First-principles data

Heusler Co$_{2}$MnGa, uniaxially strained by +4.5% along [111], zero transverse strain by PET-OMat-S (machine-learned potential) (remark: without LO-TO splitting) => highest phonon wavenumber at q = 0 (without LO–TO splitting) 249 cm⁻¹; vs experimental value: Co2MnGa (Fm-3m): highest zone-centre phonon 260 cm⁻¹ (film, room-temperature infrared reflectance and transmittance)
ZrPt2 (Immm) by SevenNet-0 (machine-learned potential) => volume per atom 18 Å³ per atom
ZrAg$_{4}$ (Pnma) by DFT-r2SCAN => volume per atom 18 Å³ per atom
La2PbSnO6 (R-3) by DFT-PBEsol => a 6.153 Å, c lattice constant 14.53 Å, density 7.319 g cm⁻³, average distance from each atom to its closest neighbor 2.179 Å
Al$_{2}$O$_{3}$, interstitial Zr diffusion, corundum, 4+ charge state by RPA+ on HSE06's orbitals (remark: 2 of the search's elastic bands or relaxations gave no result, which could hide a lower path; r2SCAN's value in the smaller cell, where this and the later corrections are taken, differs from the larger cell's by 0.26 eV; this method missed its lab check) => three-dimensional diffusion barrier 4.41 eV
FrKI2 (R-3m) by DFT-PBEsol => min. optical phonon freq. at Γ (imag. as negative) 45.86 cm⁻¹, relative permittivity ε$_{r}$ (electronic contribution, averaged over directions) 2.997, long-wavelength index of refraction (isotropic average) 1.731, signed birefringence (n$_{ε}$ − n$_{ω}$) 0.017
YTi$_{6}$Sn$_{4}$ (R$\bar{3}$m), (10$\bar{1}$1) surface plane, d$_{slab}$ = 14.5 Å by DFT-r2SCAN => average distance from each atom to its closest neighbor 2.820 Å, slab thickness between the outermost nuclei 12.88 Å, smallest interatomic separation 2.772 Å
beta-GeS2 (P21/c) by optB86b-vdW => ΔE$_{f}$ -0.3 eV per atom; vs experimental value: formation enthalpy -0.431 eV per atom (at 298 K, by fluorine bomb calorimetry)
Tl$_{3}$InO$_{6}$ (R$\bar{3}$) by DFT-HSE06 => ΔE$_{f}$ -0.8 eV per atom
rhombohedral perovskite LaCoO$_{3}$, neutral La vacancy, 40-site supercell by DFT-r2SCAN (remark: doubtful: the moment doesn't fit the electron count, so bands are partly filled on this k-mesh) => net spin magnetization integrated over the cell 16.16 μ_B, max. atomic spin moment m$_{s}$ 1.835 μ_B
NiSn(SO$_{4}$)$_{2}$ (C2/m) by r²SCAN+U => principal EFG component V$_{zz}$ at the S site -1.00 ×10²¹ V/m², (V$_{xx}$ − V$_{yy}$)/V$_{zz}$ at the S site 0.79, S quadrupolar coupling magnitude 1.68 MHz, S NQR frequency ν$_{NQR}$ (highest line) 0.923 MHz
Pd$_{2}$SnGe (P2$_{1}$/m) by DFT-HSE06 => calculated electronic band gap 0.0 eV
Li$_{2}$Cu$_{2}$Mg$_{2}$PH$_{4}$Br$_{9}$ (P1) by a hybrid's calculation of manganese's light (HSE06 ΔSCF on r²SCAN+U's structure, scaled to measurement) => Mn²⁺ photoluminescence (PL) energy 2.33 eV
BaSn$_{2}$Te$_{3}$ (P$\bar{3}$m1), under uniaxial strain of -1.2% in the [0001] direction by DFT-r2SCAN => E$_{strain}$ 0.685 meV/atom, applied uniaxial stress (σ > 0 for tension) -0.457 GPa
MgIrCuSn (F-43m) by DFT-r2SCAN => ω$_{p}$ 6.82 eV, √⟨v_F²⟩ 8.58 ×10⁵ m/s, bulk resistivity × electron mean free path 9.31 ×10⁻¹⁶ Ω m²
Ti$_{2}$V$_{2}$C$_{3}$ (C2/m), (31$\bar{1}$) surface plane, V termination above Ti$_{2}$C$_{3}$ by DFT-r2SCAN => azimuthally averaged tensile surface stress 2.7 N/m
In2O3 (C2/m) by PBEsol+D3(BJ) => CBM effective mass 0.11 m0; vs experimental value: In2O3 (Ia-3): electron mass 0.3 m_e (crystalline)
YbAg (Pm$\bar{3}$m) by DFT-r2SCAN (remark: without LO-TO splitting) => highest phonon wavenumber at q = 0 (without LO–TO splitting) 105 cm⁻¹
MnCoAl$_{2}$ (P4/mmm), (110) surface plane, half a plane of MnCo termination above 2 Al by DFT-r2SCAN => E$_{vac}$ − E$_{F}$ 3.9 eV
Cs2KInCl6 (Fm-3m) by DFT-HSE06 => calculated electronic band gap 5.2 eV
KV2(PO4)3 (Cc) by DFT-HSE06 => highest V on-site moment magnitude within atom-centered spheres 0.80 μ_B
Sc$_{3}$IrC$_{4}$ (Immm), (100) surface plane, Sc$_{3}$IrC$_{4}$ termination above Sc$_{3}$IrC$_{4}$ by DFT-r2SCAN => E$_{vac}$ − E$_{F}$ 3.8 eV
CoZnSb (Pnma) by DFT-r2SCAN => number of electrons in occupied 5p states per Sb atom 3.9, band center ε_5p − E$_{F}$ of occupied Sb states -3.98 eV
MgRh$_{3}$C (Pm$\bar{3}$m) by DFT-r2SCAN => orbital-resolved DOS at E$_{F}$ for Rh 4d (eV⁻¹ per Rh atom) 1.08, orbital-resolved DOS at E$_{F}$ for C 2p (eV⁻¹ per C atom) 0.031